Calculations on YCo4Si2 (P42/mnm) with r2SCAN meta-GGA yield a density of electronic states at εF of 0.68 per eV per atom.
With r²SCAN+rVV10, we obtain for H1 Rb2 Sb1 Sn1 (P21/m, #11) (at a temperature of 300 K) a median mean free path of heat-carrying phonons of 12 nm, a thermal-conductivity-weighted median phonon group velocity of 1.4 km/s and a thermal-conductivity-weighted median phonon lifetime of 7.9 ps.
Calculations on TiVSi (P4/nmm) (-2% uniaxial strain along [100]) with DFT (PBEsol) yield a min. optical phonon freq. at Γ (imag. as negative) of 162.0 cm⁻¹.
Calculations on Ibam SiSe2(110)/Fd-3m Ge(100) with r²SCAN+rVV10 with HSE06 band edges yield a VBO (SiSe2 − Ge) of -2.31 eV and a CBO (SiSe2 − Ge) of -0.327 eV.
With HSE06 hybrid DFT, we obtain for the Sb self-interstitial (Sb_i) in Bi1 Sb3 Te6 (R-3m, #166) a (+3/+1) thermodynamic transition level above the valence band edge of 0.48 eV and a (+3/+1) thermodynamic transition level below the conduction band edge of 0.05 eV.
With r²SCAN + SOC, we obtain for Ba5 Bi2 O1 Te1 (P4/mmm, #123) (remark: The undoped crystal's own electrons and holes change the coefficient by 10 μV/K or more up to 10¹⁸ per cm³ at 600 K and up to 10¹⁹ at 900 K, and the second set's often at heavier doping and lower temperature too. Those values hang on the gap, and on giving electrons and holes the same relaxation time. r2SCAN usually makes a gap too narrow) a thermopower S (undoped, T = 300 K) of 112 μV K⁻¹, a thermopower S (undoped, T = 600 K) of 73 μV K⁻¹ and a thermopower S (undoped, T = 900 K) of 48 μV K⁻¹.
Calculations on Ta on the vanadium site (Ta_V) (site 2 of 2) in C2 In1 Sb1 V4 (P-6m2, #187) (on 1 of 16 sublattice sites) with r2SCAN meta-GGA yield an a of 3.128 Å, a c-axis length of 12.86 Å, a doped-site bond distance d_avg, averaged over the 3 nearest neighbours of 2.136 Å and a change in cell volume per atom of 1.067 %.
With r2SCAN meta-GGA, we obtain for Co1 Ru1 W1 (Ima2, #46) a saturation magnetisation μ_0M_s of 0.15 T and a spin polarisation at the Fermi level of 13 %.
With r²SCAN+rVV10 with HSE06 band edges, we obtain for Pm-3m ScPt3(100) deposited on Fm-3m RbI(100) (remark: this method failed a lab check: a barrier's change between two metals on one substrate) an Ec − EF at the interface of 1.77 eV and an EF − Ev at the interface of 2.83 eV.
Calculations on EuRhIr (Imma) with r2SCAN meta-GGA yield a volume of 18.3 Å³ per atom.
With r2SCAN meta-GGA, we obtain for Ag1 Ir1 Pt2 (R-3m, #166) a Bader volume averaged over Ir sites of 14.7 Å³, a Bader volume averaged over Pt sites of 16.0 Å³ and a Bader volume averaged over Ag sites of 14.8 Å³.
With rVV10, we obtain for monoclinic tungsten trioxide (P21/c, #14) (remark: it relaxed far from the starting structure) a volume of 13.5 Å³ per atom. When WO3 (P21/c) is measured, the volume is 13.22 Å³/atom (diffraction).
Calculations on Hf1 O8 Sn3 (C222, #21) with r2SCAN meta-GGA yield an electron effective mass m* of 0.34 m_e.
With r²SCAN + SOC, we obtain for Ba6 Bi1 P3 (P21/m, #11) (remark: The undoped crystal's own electrons and holes change the coefficient by 10 μV/K or more up to 10¹⁸ per cm³ at 600 K and up to 10¹⁹ at 900 K, and the second set's often at heavier doping and lower temperature too. Those values hang on the gap, and on giving electrons and holes the same relaxation time. r2SCAN usually makes a gap too narrow. HSE06 gives these bands a gap of 0.78 eV) a Seebeck coefficient α without doping (third most conductive axis, T = 300 K) of -500 μV K⁻¹, a Seebeck coefficient α without doping (third most conductive axis, T = 600 K) of -319 μV K⁻¹ and a Seebeck coefficient α without doping (third most conductive axis, T = 900 K) of -290 μV K⁻¹.
Calculations on Fe1 Mn2 Ni1 (Pmm2, #25) with MEAM (force field) yield a min. optical phonon freq. at Γ (imag. as negative) of 117.2 cm⁻¹.
With r2SCAN meta-GGA, we obtain for ZnGaAlSe4 (I-4) an elastic constant C11 of 66.8 GPa, an elastic constant C12 of 31.3 GPa, an elastic constant C13 of 34.5 GPa, an elastic constant C33 of 69.5 GPa, an elastic constant C44 of 38.8 GPa and an elastic constant C66 of 37.7 GPa.
Calculations on the Sn1 Ti2 Zn1 (100) surface (I4/mmm, #139) (thickness t = 6.0 Å) with r2SCAN meta-GGA yield a mean nearest-neighbor separation of 2.812 Å, a height difference between the highest and lowest nuclei in the film of 4.504 Å and a shortest interatomic distance of 2.793 Å.
Calculations on vanadium on the Nb site in B1 Nb4 Si1 (P4/mcc, #124) (on 1 of 16 sublattice sites) with DFT (PBEsol) (remark: doubtful: the cells may differ in a second way, such as a distortion that only some of them made, so their differences needn't come from the stated change) yield a mean density of states in a window of roughly ±0.4 eV centred on EF of 0.527 states/eV per atom.
Calculations on Fe3OF5 (Pmn21) with r²SCAN+U yield an E_above_hull of 23 meV per atom and a density of 4.36 g/cc.
Calculations on Ca1 Sc1 Se2 (P4/mmm, #123) with revTPSS yield a formation energy of -1.85 eV per atom.
Calculations on Br1 Cl1 Ni2 Se2 (Pmm2, #25) with r²SCAN+rVV10 yield a principal EFG component Vzz at the Br site of -31.5 ×10²¹ V/m², an EFG asymmetry parameter η at the Br site of 0.28, a magnitude of CQ(Br) of 235 MHz, a highest nuclear quadrupole resonance frequency of bromine of 119 MHz, a principal EFG component Vzz at the Cl site of -14.3 ×10²¹ V/m² and an EFG asymmetry parameter η at the Cl site of 0.02.
Calculations on platinum disulfide (R-3m, #166) with HSE06 + SOC yield a σa/τ (undoped, 900 K) of 0.0025 ×10¹⁸ per Ω m s and a σcc/τ at zero doping and T = 900 K of 0.0018 ×10¹⁸ per Ω m s.
Calculations on C15H13N3O5 (P-1, #2) with r²SCAN+rVV10 yield an electron occupation of the 2p subshell per carbon atom of 2.7, a C 2p-band center vs. VBM (occupied states) of -5.28 eV, an electron occupation of the 1s subshell per hydrogen atom of 0.6, a H 1s-band center vs. VBM (occupied states) of -6.40 eV, an electron occupation of the 2p subshell per oxygen atom of 4.5 and an O 2p-band center vs. VBM (occupied states) of -4.85 eV.
With r2SCAN meta-GGA, we obtain for Fe1 Hf2 Nb1 (P4/mmm, #123) a dNN(Hf–Fe) of 2.72 Å and a dNN(Hf–Nb) of 3.02 Å.